We ran PET-OMAD-S (machine-learned potential) on metallic rhodium (Rh) and found that its average linear CTE at 300 K is 8.341 10⁻⁶/K, its Grüneisen parameter at 300 K is 2.387, its Cp at 300 K is 23.81 J/(mol K) and its 298.15 K entropy is 29.71 J/(mol K). When it is measured, the linear thermal expansion coefficient is 8.1 10⁻⁶/K (fcc, 294 K), the Grüneisen parameter is 2.29 (298 K), the heat capacity is 25 J/(mol K) and the standard entropy is 31.6 J/(mol K) (298.15 K).
When PbGeS3 in Cc is calculated with a learned potential, harmonic, at constant volume, on a structure that the potential relaxed and DFT didn't, the constant-volume heat capacity CV at 298 K (MLIP, harmonic approximation) is 112.0 J/(mol K).
When magnesium difluoride (MgF2) in P-31m is calculated with PET-OMAD, quasi-harmonic to first order, at constant pressure (on a structure that the potential relaxed and DFT didn't), the heat capacity at constant pressure at 300 K by a learned potential is 62.1 J/(mol K). In experiments on MgF2 (P42/mnm), the heat capacity is 61.6 J/(mol K) (298 K).
When Sn3WO8 in Immm is calculated with PET-OMAD-S (machine-learned potential), the average linear CTE at 300 K is 13.16 10⁻⁶/K, the Grüneisen parameter at 300 K is 2.033, the Cp at 300 K is 247.2 J/(mol K) and the 298.15 K entropy is 252.2 J/(mol K).
We ran DFT (PBEsol) on LiAg2Al in Fm-3m and found that its softest optical mode frequency at q = 0 (negative if unstable) is 106.6 cm⁻¹, its average linear CTE at 300 K is 19.00 10⁻⁶/K, its Grüneisen parameter at 300 K is 1.979, its Cp at 300 K is 94.68 J/(mol K) and its 298.15 K entropy is 132.52 J/(mol K).
When rock-salt zirconium monocarbide (ZrC) in Fm-3m is calculated with PET-OMAD-S (machine-learned potential), the average linear CTE at 300 K is 4.318 10⁻⁶/K, the Grüneisen parameter at 300 K is 1.198, the Cp at 300 K is 38.22 J/(mol K) and the 298.15 K entropy is 34.80 J/(mol K). Experimentally, it has a linear thermal expansion coefficient of 6.74 10⁻⁶/K (face-centred cubic, ceramic), a heat capacity of 9.13 cal/(mol K) (298.15 K) and a standard entropy of 33.3 J/(mol K) (298 K).
When TiAuGa in F-43m (element: Au) is calculated with PBEsol, harmonic, at constant volume, the constant-volume heat capacity at 298 K (PBEsol, harmonic approximation) is 70.2 J/(mol K).
We ran r2SCAN+rVV10, harmonic, at constant volume on palladium dibromide (PdBr2) in Pnnm and found that its harmonic vibrational heat capacity at 298 K calculated with r2SCAN is 71.4 J/(mol K).
We ran r2SCAN, harmonic on K3Ca2La3S8 in R-3m (element: Ca) and found that its upper bound over lower bound of the lowest forbidden phonon frequency range (DFT-r2SCAN, 1 if there is none) is 1, its zero-point energy (ZPE) calculated with r2SCAN is 30.0 meV/atom, its S_vib(298 K, r2SCAN) is 544 J/(mol K), its centroid of the Ca-projected phonon DOS calculated with r2SCAN is 135 cm⁻¹, its Ca-sublattice mean force constant at the r2SCAN level is 47 N/m and its one-dimensional root-mean-square displacement of calcium at 0 K from r2SCAN is 0.0585 angstrom.
We ran DFT (PBEsol) on rutile SnO2 in P42/mnm (at 3 GPa) and found that its 298.15 K entropy is 55.50 J/(mol K). In experiments on SnO2 (P42/mnm) at ambient pressure, the standard entropy is 49 J/(mol K) (298 K).
When defect chalcopyrite cadmium aluminum sulfide (CdAl2S4) is calculated with a learned potential, harmonic, at constant volume, on a structure that the potential relaxed and DFT didn't, the constant-volume heat capacity CV at 298 K (MLIP, harmonic approximation) is 149.1 J/(mol K).
When rock-salt SrS in Fm-3m is calculated with r2SCAN, quasi-harmonic to first order, at constant pressure, the r2SCAN-calculated heat capacity Cp at 300 K is 48.0 J/(mol K). As measured, it has a heat capacity of 11.64 cal/(mol K) (293 K).
We ran r2SCAN, harmonic, at constant volume on VNiB3 in Cmcm (element: Ni) and found that its harmonic vibrational heat capacity at 298 K calculated with r2SCAN is 81.0 J/(mol K).
When elemental silver (Ag) is calculated with DFT (PBEsol), the average linear CTE at 300 K is 16.70 10⁻⁶/K, the Grüneisen parameter at 300 K is 2.450, the Cp at 300 K is 25.32 J/(mol K) and the 298.15 K entropy is 41.35 J/(mol K). Measurements on it find a linear thermal expansion coefficient of 19 10⁻⁶/K (298 K), a Grüneisen parameter of 2.4 (fcc, 298 K, from expansion, compressibility and heat capacity), a heat capacity of 25.351 J/(mol K) (fcc, 298 K) and a standard entropy of 42.55 J/(mol K) (native silver, 298 K).
We ran a learned potential, quasi-harmonic to first order, at constant pressure, on a structure that the potential relaxed and DFT didn't on Tb2RuIn in Fm-3m and found that its heat capacity at constant pressure at 300 K by a learned potential is 99.2 J/(mol K).
We ran PBEsol, quasi-harmonic to first order, at constant pressure, with the electrons' part, if any on Zr3Sn in Cmcm and found that its molar heat capacity Cp at 300 K using the PBEsol functional is 99.6 J/(mol K).